{"formula": "NaCuCdF6", "sg": "P-31c", "xc": "r2SCAN", "other spins edge below the valence band top [eV]": 0.22, "other spins edge above the conduction band bottom [eV]": 3.32}
{"formula": "Sr₃SnSe₄", "sg": "P4/mmm, No. 123", "xc": "HSE06 + SOC", "undoped Seebeck coefficient (a, 600 K) [μV/K]": 25, "undoped Seebeck coefficient (a, 900 K) [μV/K]": 10}
{"formula": "sphalerite ZnTe", "case": "uniaxial strain ∥ [111]: +1.5%", "xc": "r2SCAN", "lowest optical phonon at the zone centre (negative if imaginary) [cm⁻¹]": 170.8, "mean lattice thermal conductivity at 300 K [W/(m K)]": 16.92, "lattice thermal conductivity across the c axis at 300 K [W/(m K)]": 17.23, "lattice thermal conductivity along the c axis at 300 K [W/(m K)]": 16.29, "mean lattice thermal conductivity at 300 K with a single isotope of each element [W/(m K)]": 17.60, "measured": "unstrained ZnTe (F-43m): thermal conductivity 13.21 W/(m K) (295 K, photopyroelectric diffusivity and effusivity), thermal conductivity 0.18 W/(cm K) (300 K, lattice part), thermal conductivity 18 W/(m K) (300 K)"}
{"formula": "Sc₄GeSe₃", "sg": "I4/mmm, No. 139", "case": "neutral interstitial Sc (Scᵢ), vs. pure elements, 32 atoms/cell", "xc": "N12", "remark": "doubtful: it includes the strain energy of another functional's geometry", "formation energy [eV]": 3.32}
{"formula": "ZrVNbN₃", "sg": "P3m1, No. 156", "case": "at the lattice parameters of ZrTiNbN₃", "xc": "PBEsol+SOC", "density of states within about 0.2 eV of the Fermi level [states/eV per atom]": 0.633}
{"formula": "NbAs₂", "sg": "C2/m, No. 12", "case": "ε_biax = +3% in the (100) plane, all other strains zero", "xc": "PBEsol", "lowest optical phonon at the zone centre (negative if imaginary) [cm⁻¹]": 119.5}
{"formula": "cubic GaAs", "case": "O–Si complex (O_As–Si_Ga)", "xc": "HSE06", "transition level above valence band (+2/0) [eV]": 0.60, "transition level below conduction band (+2/0) [eV]": 0.75}
{"formula": "ordered Hf₀.₅Ti₀.₅V₂", "sg": "F4̄3m, No. 216", "xc": "r2SCAN", "permittivity at 633 nm (ε1)": -0.63, "permittivity at 633 nm (ε2)": 34}
{"formula": "LaRhF₆", "sg": "R3̄, No. 148", "xc": "r2SCAN", "volume [Å³ per atom]": 15.5}
{"formula": "PbS₂(511) slab", "sg": "Pa3̄, No. 205", "xc": "r2SCAN+rVV10", "surface energy [J/m²]": 0.38}
{"formula": "BaZr₃O₄F₆", "sg": "Fm3̄m, No. 225", "xc": "r2SCAN", "remark": "without LO-TO splitting", "highest zone-center phonon [cm⁻¹]": 675}
{"formula": "Sc2SnGeO7", "sg": "Cm", "xc": "r2SCAN", "remark": "doubtful: the cell and its end members may not have kept one structure", "energy of mixing from Sc2Ge2O7 and Sc2Sn2O7 in the C2/m structure [meV/atom]": -3.511}
{"formula": "vertical InOBr/WSeTe heterostructure of monolayers", "xc": "r2SCAN+rVV10 with HSE06 band edges", "remark": "this method failed a lab check: barrier for holes", "hole barrier from the lower sheet into the upper [eV]": 3.24}
{"formula": "KAgZnBr₄", "sg": "P2₁/m, No. 11", "xc": "r2SCAN+rVV10 shifted to the HSE06 gap", "refractive index at long wavelengths": 1.86, "electronic permittivity": 3.46, "refractive index at 589 nm": 1.90, "birefringence at long wavelengths": 0.040, "birefringence at 589 nm": 0.041, "Abbe number": 30}
{"formula": "Cu₃VO₄", "sg": "I4̄2m, No. 121", "xc": "HSE06 + SOC", "undoped Seebeck coefficient with scattering by density of states (900 K) [μV/K]": -947}
{"formula": "Ba₃Sn₂", "sg": "P4₃2₁2, No. 96", "xc": "HSE06 + SOC", "undoped Seebeck coefficient (600 K) [μV/K]": -232, "undoped Seebeck coefficient (900 K) [μV/K]": -141}